{"compound": "Mg8NiZn2", "space_group": "C2/m", "method": "r2SCAN", "K_0 [GPa]": 50}
{"compound": "ordered Hf2CTe0.5S0.5", "space_group": "No. 187", "method": "r2SCAN", "K_0 [GPa]": 164}
{"compound": "Ca3PdAl3", "space_group": "C2/m", "method": "r2SCAN", "K_0 [GPa]": 45}
{"compound": "Ge3Te4", "space_group": "No. 166", "method": "r2SCAN", "K_0 [GPa]": 30}
{"compound": "C18H8B2N4S4", "space_group": "P-1", "method": "r²SCAN+rVV10", "K_0 [GPa]": 13}
{"compound": "CaAg2SiSe4", "space_group": "No. 23", "method": "r²SCAN+rVV10", "K_0 [GPa]": 44}
{"compound": "Ca4AuZn intermetallic", "space_group": "No. 123", "method": "r2SCAN", "K_0 [GPa]": 30}
{"compound": "Y3IrPd2In3 intermetallic", "space_group": "No. 189", "method": "r2SCAN", "K_0 [GPa]": 100}
{"compound": "Pu2Si3 (plutonium silicide)", "space_group": "No. 63", "method": "r2SCAN", "K_0 [GPa]": 88}
{"compound": "Sr2MgPd3Sb4", "space_group": "P-4m2", "method": "r2SCAN", "K_0 [GPa]": 72}
{"compound": "CuAu-type copper gallium disulfide", "method": "PBEsol", "K_0 [GPa]": 88, "measured": "CuGaS2 (I-42d): bulk modulus = 96 GPa"}
{"compound": "Sc3Ru2Ge3 (scandium ruthenium germanide)", "space_group": "No. 63", "method": "r2SCAN", "K_0 [GPa]": 125}
{"compound": "Cu2HgGeSe2S2", "space_group": "No. 5", "method": "r²SCAN+rVV10", "K_0 [GPa]": 73}
{"compound": "MgAg2GeS4", "space_group": "No. 82", "method": "PBEsol", "K_0 [GPa]": 65}
{"compound": "Co5RhS8 (cobalt rhodium sulfide)", "space_group": "No. 216", "method": "r2SCAN", "K_0 [GPa]": 114}
{"compound": "Cd4ZnS3Se2", "space_group": "Cm", "method": "PET-MAD-S 1.6 (machine-learned potential)", "K_0 [GPa]": 57}
{"compound": "Sr2Rh9B6", "space_group": "P6/mmm", "method": "r2SCAN", "K_0 [GPa]": 195}
{"compound": "MgCd2Sc6Pb3 intermetallic", "space_group": "No. 12", "method": "PBEsol", "K_0 [GPa]": 68}
{"compound": "Mg8Pd2In intermetallic", "space_group": "No. 12", "method": "r2SCAN", "K_0 [GPa]": 53}
{"compound": "NiCu intermetallic", "space_group": "No. 12", "method": "r2SCAN", "K_0 [GPa]": 191}
{"compound": "ordered Bi2Se0.5S2.5", "space_group": "No. 12", "method": "r²SCAN+rVV10", "K_0 [GPa]": 33}
{"compound": "LuZr3In2", "space_group": "P-3m1", "method": "r2SCAN", "K_0 [GPa]": 91}
{"compound": "Y3Cu2Ga intermetallic", "space_group": "No. 164", "method": "r2SCAN", "K_0 [GPa]": 73}
{"compound": "MgV2O5 (magnesium vanadium oxide)", "space_group": "No. 63", "method": "r2SCAN", "K_0 [GPa]": 111}
{"compound": "In2SnSe3 (indium tin selenide)", "space_group": "No. 11", "method": "r²SCAN+rVV10", "K_0 [GPa]": 26}
{"compound": "Eu2PdH4 (europium palladium hydride)", "space_group": "No. 62", "method": "r2SCAN", "K_0 [GPa]": 55}
{"compound": "CoRu3", "space_group": "P-6m2", "method": "r2SCAN", "K_0 [GPa]": 291}
{"compound": "KNaZnAs2O7", "space_group": "No. 14", "method": "r2SCAN", "K_0 [GPa]": 33}
{"compound": "YRhHgZn3 intermetallic", "space_group": "No. 160", "method": "r2SCAN", "K_0 [GPa]": 112}
{"compound": "hR24-tungsten triboride", "method": "PET-OMAD-S (machine-learned potential)", "K_0 [GPa]": 268}
{"compound": "Ti6GeSb2", "space_group": "P-62m", "method": "r2SCAN", "K_0 [GPa]": 127}
{"compound": "LaAl3Si (lanthanum aluminum silicide)", "space_group": "No. 107", "method": "r2SCAN", "K_0 [GPa]": 80}